Calculated properties

Formula & Space group & Case & observed & Method & Result \\
\hline
SnAg2Te3 & Fdd2, #43 & I replacing Te (I_Te) (site 1 of 3), substituted fraction x = 1/12 & - & r²SCAN & cell parameter a 9.220 Å; unit-cell edge length b 27.50 Å; length of lattice vector c 12.94 Å; doped-site bond distance d_avg, averaged over the 4 nearest neighbours 3.162 Å; volumetric strain based on volume per atom 1.669 % \\
PbCl2-type ThS2 & Pnma & - & a = 7.267, b = 4.273, c = 8.615 Å (diffraction, on the paper's own axes) & DFT-LDA & cell parameter a 7.153 Å; unit-cell edge length b 4.194 Å; length of lattice vector c 8.510 Å \\
Pt2VTa5 & P-4m2, #115 & FM spin arrangement & - & GGA-PBEsol & cell parameter a 5.108 Å; length of lattice vector c 5.032 Å; theoretical density 17.02 g/cc; avg. NN distance rNN 2.606 Å \\
MgB2C2 & Pnnm, #58 & - & - & r²SCAN & cell parameter a 4.617 Å; unit-cell edge length b 7.183 Å; length of lattice vector c 2.766 Å; theoretical density 2.533 g/cc; avg. NN distance rNN 1.720 Å; minimum first-shell distance around Mg 2.320 Å \\
zirconium tetrachloride & P2/c, #13 & - & a = 6.361, b = 7.407, c = 6.256 Å (X-ray diffraction, on the paper's own axes) & rev-vdW-DF2 & cell parameter a 6.320 Å; unit-cell edge length b 7.394 Å; length of lattice vector c 6.216 Å; angle between the a and c axes 108.86 degrees \\
tantalum nitride & I4_1md, #109 & - & TaN (phase not stated): density = 13.7 g/cm³ (bulk) & r²SCAN & cell parameter a 2.906 Å; length of lattice vector c 10.25 Å; theoretical density 14.96 g/cc; avg. NN distance rNN 2.218 Å; minimum first-shell distance around Ta 2.218 Å; longest Ta bond length in the first coordination shell 2.258 Å \\
PdPtTi2 & Cmmm, #65 & - & - & r²SCAN & cell parameter a 5.649 Å; unit-cell edge length b 7.697 Å; length of lattice vector c 2.818 Å; theoretical density 10.77 g/cc; avg. NN distance rNN 2.772 Å \\
La4As2SSe2 & C2/m, #12 & +2% strain applied along the [010] axis & - & r²SCAN & cell parameter a 16.27 Å; unit-cell edge length b 4.486 Å; length of lattice vector c 7.462 Å; theoretical density 5.619 g/cc; avg. NN distance rNN 2.966 Å; minimum first-shell distance around S 2.864 Å \\
YbKSiS4 & P2_1, #4 & - & a = 6.316, b = 6.557, c = 8.571 Å (single crystal, 298 K, single-crystal X-ray diffraction, on the paper's own axes) & DFT-LDA & cell parameter a 6.325 Å; unit-cell edge length b 6.122 Å; length of lattice vector c 8.436 Å; angle between the a and c axes 107.92 degrees \\
PbAu3La4 & Pmm2, #25 & - & - & r²SCAN & cell parameter a 4.255 Å; unit-cell edge length b 4.754 Å; length of lattice vector c 11.63 Å; theoretical density 9.559 g/cc; avg. NN distance rNN 3.144 Å; average distance d_avg from Au to the 9 nearest atoms 3.225 Å \\
In2ZnLi2Se4S & Cm, #8 & - & - & r²SCAN & cell parameter a 21.34 Å; unit-cell edge length b 4.108 Å; length of lattice vector c 5.874 Å; theoretical density 4.405 g/cc; avg. NN distance rNN 2.455 Å; β (conventional cell) 105.8 degrees \\
scandium monogermanide & P2_1/m, #11 & - & - & r²SCAN & cell parameter a 4.016 Å; unit-cell edge length b 3.765 Å; length of lattice vector c 5.426 Å; theoretical density 5.123 g/cc; avg. NN distance rNN 2.686 Å; average distance d_avg from Sc to the 7 nearest atoms 2.858 Å \\
CNAS (Ca3Al3Si2NbO14) & - & Ga replacing Al (Ga_Al), substituted fraction x = 1/6 & - & HSE & cell parameter a 8.040 Å; length of lattice vector c 4.922 Å; doped-site bond distance d_avg, averaged over the 4 nearest neighbours 1.843 Å; volumetric strain based on volume per atom 0.703 % \\
LuFeGe2 & Cmcm & -4.5% biaxial strain in the (001) plane & - & r²SCAN & cell parameter a 3.868 Å; unit-cell edge length b 16.04 Å; length of lattice vector c 4.305 Å; theoretical density 9.350 g/cc; avg. NN distance rNN 2.413 Å; minimum first-shell distance around Lu 2.923 Å \\
WZnN2 & P6_3mc, #186 & Si replacing N (Si_N) (6-fold site), 6.25% Si doping & - & r²SCAN & cell parameter a 2.968 Å; length of lattice vector c 11.58 Å; doped-site bond distance d_avg, averaged over the 6 nearest neighbours 2.333 Å; volumetric strain based on volume per atom 3.976 % \\
Co2Na5S4Br & I4mm, #107 & - & a = 9.146, c = 6.256 Å (single crystal, 293 K, single-crystal X-ray diffraction) & GGA-PBEsol & cell parameter a 8.978 Å; length of lattice vector c 6.086 Å; theoretical density 2.986 g/cc; avg. NN distance rNN 2.540 Å \\
PtAs & P-3m1 & Ni substituting for Pt, 1 in 18 & - & r²SCAN & cell parameter a 3.834 Å; length of lattice vector c 6.042 Å; doped-site bond distance d_avg, averaged over the 3 nearest neighbours 2.305 Å; volumetric strain based on volume per atom -0.888 % \\
CoHgC4N4Se4 & I-4, #82 & - & a = 11.281 Å (X-ray diffraction) & GGA-PBEsol & cell parameter a 11.15 Å; length of lattice vector c 4.859 Å; theoretical density 3.734 g/cc; avg. NN distance rNN 1.509 Å \\
Hg3MgS2Te2 & Pm, #6 & +1.6% (001) biaxial strain & - & r²SCAN & cell parameter a 7.305 Å; unit-cell edge length b 4.478 Å; length of lattice vector c 7.409 Å; theoretical density 6.478 g/cc; avg. NN distance rNN 2.584 Å; minimum first-shell distance around Mg 2.425 Å \\
Ti3Se4 & P6_3/m, #176 & - & - & r²SCAN & cell parameter a 9.895 Å; length of lattice vector c 3.577 Å \\
C5H5BrNO4Re & P-1, #2 & external pressure of 2 GPa & - & rVV10 & cell parameter a 7.908 Å; unit-cell edge length b 10.28 Å; length of lattice vector c 10.67 Å; theoretical density 3.575 g/cc; avg. NN distance rNN 1.342 Å; minimum first-shell distance around Br 1.898 Å \\